[experimental] CsBaLiP2O7 (P21/c, 48 atoms per cell, 296 K, diffraction): volume of the unit cell = 790 Å³
[experimental] Sr (fcc, Fm-3m, 4 atoms per cell, 298 K): volume of the unit cell = 224 Å³
[experimental] Nb2Co4O9 (P-3c1, Z = 2, diffraction): volume of the unit cell = 329 Å³
[experimental] K3CeP2O8 (P21/m, Z = 2, diffraction): volume of the unit cell = 408 Å³
[experimental] K2PtBr6 (Fm-3m, 36 atoms per cell, diffraction): volume of the unit cell = 1110 Å³
[experimental] Mn2GeO4 (olivine, Pnma, 28 atoms per cell, 4.5 K, Pnma setting, powder neutron diffraction): volume of the unit cell = 340 Å³
[experimental] Rh2O3 (Pbcn, 20 atoms per cell, diffraction): volume of the unit cell = 201 Å³
[experimental] Rb4B9Se9 (P-1, Z = 2, diffraction): volume of the unit cell = 1090 Å³